Computed values

[r2SCAN+rVV10] Cs2Yb2AsP (space group P4mm): reflectance dip wavelength = 670 nm, reflectance at the dip = 15 %
[r2SCAN+rVV10] P63/mmc V2AlC(0001) on P21/m TiS3(001) (remark: this method failed a lab check: work of separation): work of interfacial separation = 3.68 J/m2
[r²SCAN] Sr3Al2SnSi (strontium aluminum tin silicide) (space group Imm2, orthorhombic): elastic shear modulus = 30.8 GPa, elastic modulus = 74.3 GPa, Poisson's ratio ν = 0.21, crystallographic density Dx = 3.67 g/cc, bulk modulus (K) = 41.9 GPa, A^U = 0.18
[r2SCAN with HSE06 band edges] Sr3BN3 (space group P4/mmm, tetragonal), point defect Co_Sr, site 1a at 0 0 0, in the growth that favours it most: defect formation energy at the valence band maximum (q = +3) = 2.09 eV, defect formation energy at the valence band maximum (q = +2) = 2.62 eV, defect formation energy at the valence band maximum (q = +1) = 2.35 eV, defect formation energy at the valence band maximum (q = 0) = 2.32 eV, defect formation energy at the valence band maximum (q = -1) = 3.46 eV, defect formation energy at the valence band maximum (q = -2) = 5.50 eV
[HSE06] intermetallic MoPt5 (space group P-62m, hexagonal) (remark: doubtful: it includes the strain energy of another functional's geometry): heat of formation = -0.19 eV/atom
[r2SCAN+U] Sr3CoRhO6 (strontium cobalt rhodium oxide) (space group C2/c, monoclinic): NV (300 K) = 2.5e+20 per cm³, separation of the two highest valence bands in the VBM spin channel = 0.00 eV, energy distance to the opposite-spin VBM = 0.01 eV
[r2SCAN+U] PbFeNpO6 (lead iron neptunium oxide) (space group P-31c, trigonal): magnetization M = 0.00 μB/atom
[HSE06] C8H6S2 (space group P21/c): calculated direct band gap = 3.37 eV, calculated Eg^SOC = 3.21 eV
[HSE06] RbPb2PuBr8 (space group P2/m): calculated direct band gap = 3.38 eV
[r2SCAN+rVV10] CsPuHBr6 (space group P1, triclinic): m* of holes at 11° from the c-axis = 2.4 m0, hole effective mass at 10° from the a axis = 8.1 m0
[r2SCAN+SOC] BaLaAuTeSe2 (space group Cmcm), holes: S at carrier concentration 1e+18 cm⁻³ and T = 600 K = 584 μV/K, S at carrier concentration 1e+19 cm⁻³ and T = 600 K = 387 μV/K, S at carrier concentration 1e+20 cm⁻³ and T = 600 K = 198 μV/K, S at carrier concentration 1e+21 cm⁻³ and T = 600 K = 62 μV/K
[r2SCAN+rVV10] ferroelastic Pb3(PO4)2: average self-force constant of Pb = 92 N/m, average self-force constant of P = 943 N/m, average self-force constant of O = 293 N/m
[HSE06] TlBi4F13 (thallium bismuth fluoride) (space group I-4, tetragonal): calculated direct band gap = 5.59 eV, calculated Eg^SOC = 4.69 eV, calculated minimum direct band gap with spin-orbit coupling = 4.76 eV
[r²SCAN] ZrSi (zirconium silicide) (space group F-43m, cubic): average volume per atom = 28.3 Å^3/atom [lab value: ZrSi (Cmcm): volume 17.49 Å³/atom (diffraction)]
[HSE06] TaNbO5 (tantalum niobium oxide) (space group Cc, monoclinic): calculated energy band gap = 4.31 eV
[r2SCAN+SOC] SrCuNb2O6F (space group I-4m2, tetragonal) (remark: The undoped crystal's own electrons and holes change the coefficient by 10 μV/K or more up to 10²⁰ per cm³ at 300 K, up to 10²¹ at 600 K and up to 10²¹ at 900 K, and the second set's often at heavier doping and lower temperature too. Those values, of which some even have their sign reversed, hang on the gap, and on giving electrons and holes the same relaxation time. r2SCAN usually makes a gap too narrow. HSE06 gives these bands a gap of 1.28 eV; The holes are so heavy that they may hop rather than move in bands, which the calculation assumes): undoped conductivity σ along lattice vector a divided by scattering time τ at 300 K = 0.54 ×10¹⁸ per Ω m s, undoped conductivity σ along lattice vector a divided by scattering time τ at 600 K = 5.8 ×10¹⁸ per Ω m s, undoped conductivity σ along lattice vector a divided by scattering time τ at 900 K = 14 ×10¹⁸ per Ω m s, ratio of c-axis electrical conductivity to relaxation time at 300 K without doping = 0.0056 ×10¹⁸ per Ω m s, ratio of c-axis electrical conductivity to relaxation time at 600 K without doping = 0.024 ×10¹⁸ per Ω m s, ratio of c-axis electrical conductivity to relaxation time at 900 K without doping = 0.033 ×10¹⁸ per Ω m s